First-principles data

Calculations on Cu2O (Cmce) with r2SCAN+U yield a magnetization M of 0.00 Bohr magnetons per atom. Calculations on FeNi6Cu (P4/mmm) with HSE06 yield a magnetization M of 1.02 Bohr magnetons per atom. With r2SCAN+U, we obtain for SmCuO2 (R-3m) (remark: 4f moments left out) a magnetization M of 0.00 Bohr magnetons per atom. With r²SCAN, we obtain for Co3Mn4Po (P4mm) (remark: the magnetic order is undecided) a magnetization M of 0.00 Bohr magnetons per atom. Calculations on IrBaGeO6 (P312) (+2% biaxial strain in the (0001) plane) with r²SCAN yield a magnetization M of 0.33 Bohr magnetons per atom. Calculations on V2O5 (C2/c) with r²SCAN yield a magnetization M of 0.00 Bohr magnetons per atom. With r²SCAN, we obtain for RhNiHf4 (F-43m) a magnetization M of 0.00 Bohr magnetons per atom. With PBEsol+SOC, we obtain for CrAu4 (C2/m) (+4.5% biaxial strain in the (001) plane, other dimensions held) a magnetization M of 0.00 Bohr magnetons per atom. With r²SCAN, we obtain for CaAs2Se4 (P21/c) a magnetization M of 0.00 Bohr magnetons per atom. Calculations on SnPbTeSe (R3m) with r²SCAN yield a magnetization M of 0.00 Bohr magnetons per atom. With HSE06, we obtain for BaCu2SnS4 (P3121) a magnetization M of 0.00 Bohr magnetons per atom. With r2SCANh, we obtain for MnLi2SiTe4 (I-42m) a magnetization M of 0.62 Bohr magnetons per atom. Calculations on Ba4NiRe2O12 (R-3m) with r2SCAN+U yield a magnetization M of 0.11 Bohr magnetons per atom. With PBEsol, we obtain for Ni2Pt2Fe3Mn3 (P4mm) a magnetization M of 1.81 Bohr magnetons per atom. Calculations on NiTi2P3O12 (R-3c) with r2SCAN+U yield a magnetization M of 0.17 Bohr magnetons per atom. Calculations on TaV2Co5 (I4/mmm) with r²SCAN yield a magnetization M of 1.02 Bohr magnetons per atom. Calculations on cubic Laves phase Cr2Zr with r2SCAN+rVV10 (remark: in its own antiferromagnetic order) yield a magnetization M of 0.00 Bohr magnetons per atom. With r2SCAN+rVV10, we obtain for C18H12Br2MnN6 (P-1) a magnetization M of 0.00 Bohr magnetons per atom. With r2SCAN+U, we obtain for WTiO4 (Cmmm) a magnetization M of 0.00 Bohr magnetons per atom. Experimentally, Mn2CoGa (F-43m) has a saturation moment per atom of 0.5125 μB (polycrystal, 5 K, SQUID VSM magnetisation). Calculations on Mn2CoGa (F-43m) with PBEsol (remark: doubtful) yield a magnetization M of 0.51 Bohr magnetons per atom. Calculations on gamma′-Co3Ti (-3.6% biaxial strain in the (111) plane, other dimensions held) with r2SCAN+rVV10 (remark: doubtful) yield a magnetization M of 0.68 Bohr magnetons per atom. Calculations on CuGeF4 (C2/c) (at 3 GPa) with LDA yield a magnetization M of 0.17 Bohr magnetons per atom. Calculations on CoP (Pnma) with AM05 yield a magnetization M of 0.00 Bohr magnetons per atom. With r2SCAN+rVV10, we obtain for VAuSe3 (P-3m1) (remark: the magnetic order is undecided) a magnetization M of 0.00 Bohr magnetons per atom. With r²SCAN, we obtain for CrNb14Ti (Cmmm) a magnetization M of 0.02 Bohr magnetons per atom. Calculations on K3FeO4 (I4/mmm) with HSE03 yield a magnetization M of 0.62 Bohr magnetons per atom. Calculations on VCaP2O7 (P-1) with r2SCAN+U yield a magnetization M of 0.00 Bohr magnetons per atom. With HLE17, we obtain for TiAl2MnO6 (R3) (remark: not the ground state) a magnetization M of 0.50 Bohr magnetons per atom. Calculations on PtCs2H6 (Fm-3m) with r²SCAN yield a magnetization M of 0.00 Bohr magnetons per atom. Calculations on InNi4U (F-43m) with MGGAC yield a magnetization M of 0.26 Bohr magnetons per atom. With PBE0, we obtain for CdCl2-type NiI2 (remark: in its own antiferromagnetic order) a magnetization M of 0.00 Bohr magnetons per atom. With r²SCAN, we obtain for In2AuAg2Co (P3m1) a magnetization M of 0.31 Bohr magnetons per atom.